## rubidium lanthanum selenide (RbLaSe4) [#125]
r²SCAN+rVV10 results
4p-projected electron count per Rb site in the occupied bands: 6.0
centre of gravity of the occupied Rb 4p states with respect to the top of the valence band: -11.06 eV
5d-projected electron count per La site in the occupied bands: 1.8
4f-projected electron count per La site in the occupied bands: 0.2
centre of gravity of the occupied La 4f states with respect to the top of the valence band: -1.65 eV
4p-projected electron count per Se site in the occupied bands: 4.5

## AgAsSe3F6 [#12]
r²SCAN+rVV10 results
remark: elastically unstable
elastic constant C44: 15.2 GPa
elastic constant C55: 12.1 GPa
elastic constant C66: -0.9 GPa
elastic constant C15: -0.8 GPa
elastic constant C25: 2.3 GPa
elastic constant C35: -2.1 GPa

## intermetallic SrCu9Zn2 [#141], wavelength: 633, thickness: 10
PBEsol, from the optical spectrum results
Drude plasma frequency: 4.50 eV

## gold tin phosphide (AuSn4P2) [#12]
r²SCAN+rVV10 results
DOS(E_F) (with SOC): 0.28 per eV per atom

## PdV2AsTe [#11]
r²SCAN results
formation energy from the elements: -0.3 eV/atom

## lithium cadmium tungsten fluoride (LiCdWF8) [#82]
r²SCAN+U results
d_NN(Li–F): 1.88 Å
d_NN(W–F): 1.97 Å
d_NN(Cd–F): 2.29 Å

## cesium beryllium arsenide (CsBeAs) [#187]
HSE results
remark: doubtful
harmonic mean of the directional hole effective masses: 0.370 m_0

## Zr3C2N [#139]
GGA-PBEsol results
lowest zone-center optical phonon frequency (negative if imaginary): 185.7 cm⁻¹
basal-plane resistivity due to electron-phonon scattering at 300 K: 14.96 μΩ-cm
300 K lattice-scattering resistivity along c: 14.53 μΩ-cm
λ: 0.393
conduction-electron mean free path at 300 K: 9.995 nm

## zirconium iridium phosphide (ZrIrP) [#189]
HSE results
largest absolute integrated magnetization in any Ir atomic sphere: 0.20 μB

## BaWO4 (001) deposited on Cu2HgGeS4 (001)
r²SCAN+rVV10 with HSE06 band edges results
valence band offset (film relative to the substrate): -3.30 eV
conduction band offset (film relative to the substrate): 1.83 eV

## Li2PbMnF6 [R3]
r²SCAN+U results
2p-projected electron count per F site in the occupied bands: 5.7
centre of gravity of the occupied F 2p states with respect to the top of the valence band: -3.53 eV

## AgScSe2 (10-10)/Cu2ZnGeSe4 (101) junction
r²SCAN+rVV10 results
interface separation energy: 0.779 J m-2
minimum atom–atom distance between film and substrate: 2.37 Å
interface dipole: -0.236 eV

## calcium manganese tin oxide (Ca2MnSnO6) [#14], (110) surface plane
r²SCAN+U results
surface energy: 1.4 J m-2

## Fe5SiB2 [#140]
HSE results
calculated band-gap energy: 0.0 eV
lab value: band gap = 0 eV (metallic, no gap)

## Tl3TaSe3S [#160]
r²SCAN+rVV10 shifted to the HSE06 gap results
calculated absorption onset relative to the band gap: 0.15 eV
direct absorption edge (α = 10 μm⁻¹): 3.06 eV
absorption coefficient at 589 nm from direct transitions: 0.00 per μm
ideal solar cell efficiency for a 0.5 μm thick absorber with direct absorption only: 6.4 %

## HgCdOSe [#29]
r²SCAN results
average Bader volume of Hg: 24.0 Å^3
average Bader volume of Cd: 18.6 Å^3
average Bader volume of O: 14.2 Å^3
average Bader volume of Se: 29.0 Å^3

## zirconium tin oxide (ZrSnO4) [#65]
strained cells' levels (r²SCAN, without spin-orbit coupling) results
CBM deformation potential E_def: 5.0 eV

## Pb5PoS4 [#71]
HSE results
calculated band-gap energy: 0.2 eV

## MgMnV(PO4)2F2 [#2]
r²SCAN+U results
d_NN(P–O): 1.53 Å
d_NN(V–O): 1.85 Å
d_NN(V–F): 1.95 Å
d_NN(Mg–O): 2.02 Å
d_NN(Mn–O): 2.08 Å

## RbSr(CO3)F [#187], valence-band holes
r²SCAN + spin-orbit coupling results
Seebeck coefficient α for a doping density of 1e+18/cm³ at 300 K: 664 uV/K
Seebeck coefficient α for a doping density of 1e+19/cm³ at 300 K: 466 uV/K
Seebeck coefficient α for a doping density of 1e+20/cm³ at 300 K: 267 uV/K
Seebeck coefficient α for a doping density of 1e+21/cm³ at 300 K: 81 uV/K

## WAlSi metallic glass (atomic ratio W:Al:Si = 65:6:29)
r²SCAN results
remark: a learned potential made the glass; some cells are partly ordered; this method failed its lab check
total thermal conductivity (T = 100 K): 1.71 W/m-K
total thermal conductivity (T = 150 K): 2.41 W/m-K
total thermal conductivity (T = 200 K): 3.08 W/m-K
total thermal conductivity (T = 250 K): 3.76 W/m-K
total thermal conductivity (T = 400 K): 5.81 W/m-K
total thermal conductivity (T = 500 K): 7.22 W/m-K

## intermetallic Ba3Cu2Ga [#156]
r²SCAN results
highest magnetic moment on any atom: 0.08 μB
μ_0M: 0.00 T
magnitude of the spin polarization at the Fermi level: 1 %
E(lowest non-FM order) − E(FM): 26 meV per magnetic atom

## Ge2S3 [#194]
r²SCAN results
optical transmission window width above the lowest-energy plasmon: 0.66 eV
width of the hyperbolic energy window: 0.52 eV
chroma √(a*² + b*²): 8
perceptual lightness L*: 62
a* (redness/greenness): -2
CIELAB b*: -7

## cadmium magnesium sulfide (CdMgS2) [#31], -2.4% strain applied along the [001] axis
r²SCAN+D3(BJ)-ATM results
remark: without LO-TO splitting
highest optical phonon frequency at Γ: 359 cm⁻¹